Simulation summary

When Rb3Pu2Br8 [C2/m] is calculated with r²SCAN+U, the volume is 44.4 Å^3/atom.
When InAl2N3 [Cmc21] is calculated with PBEsol, the volume is 11.9 Å^3/atom.
When U2SbTe [R-3m] is calculated with r²SCAN+rVV10, the volume is 30.7 Å^3/atom.
When MgCd2Sn2Te5 [R-3m] is calculated with SevenNet-l3i5 (machine-learned potential), the volume is 30.1 Å^3/atom.
We ran HSE06 on Hf3Ru4Zn [R-3m] and found that its volume is 15.9 Å^3/atom.
We ran r²SCAN+rVV10 on Pd2Cd3 [P-3m1] and found that its volume is 19.3 Å^3/atom.
When HfNb3 [Fm-3m] is calculated with MACE-MPA-0 (machine-learned potential), the volume is 19.2 Å^3/atom.
Experimentally, TiN (Fm-3m) has a volume of 9.49 Å³/atom (diffraction). We ran PET-OMAD-S (machine-learned potential) on titanium mononitride [F-43m] and found that its volume is 11.8 Å^3/atom.
We ran r²SCAN+rVV10 on Rb4ScNp3S8 [R-3m] and found that its volume is 27.5 Å^3/atom.
When ThBiSb [I4/mmm] is calculated with r²SCAN+rVV10, the volume is 30.8 Å^3/atom.
We ran r2SCAN on Fe4Ni2AlGa [P-4m2] and found that its volume is 11.7 Å^3/atom.
When orthorhombic perovskite gadolinium orthogallate is calculated with HSE06, the volume is 11.2 Å^3/atom.
When NaMgSbCl6 [P-31c] is calculated with r²SCAN+rVV10, the volume is 25.1 Å^3/atom.
We ran SCAN+rVV10 on Pb3S2Se [I4/mmm] and found that its volume is 27.1 Å^3/atom.
When Ac3Mg2TaO9 [P-3m1] is calculated with r2SCAN, the volume is 13.1 Å^3/atom.
We ran HSE06 on UAg2Si2 [I4/mmm] and found that its volume is 18.9 Å^3/atom.
We ran r²SCAN+rVV10 on Cs2La2HfSe6 [C2/m] and found that its volume is 35.6 Å^3/atom.
We ran r2SCAN on HfPd2Al5 [I4/mmm] and found that its volume is 15.6 Å^3/atom.
When CaYbInSe4 [Pnma] is calculated with r²SCAN+rVV10, the volume is 28.8 Å^3/atom.
When La4AgC [C2/c] is calculated with r2SCAN, the volume is 30.0 Å^3/atom.
When (XeF2)(IF5) [I4/m] is calculated with r²SCAN+rVV10, the volume is 16.5 Å^3/atom.
We ran r²SCAN+rVV10 on Na3CeSc3Se8 [R-3m] and found that its volume is 24.6 Å^3/atom.
We ran r2SCAN on Pb2Cd3SeTe4 [I4mm] (at 3 GPa) and found that its volume is 28.3 Å^3/atom.
We ran r²SCAN+rVV10 on a randomly substituted solid solution of MgZnTe (25% Mg) [P6_3mc] and found that its volume is 29.4 Å^3/atom.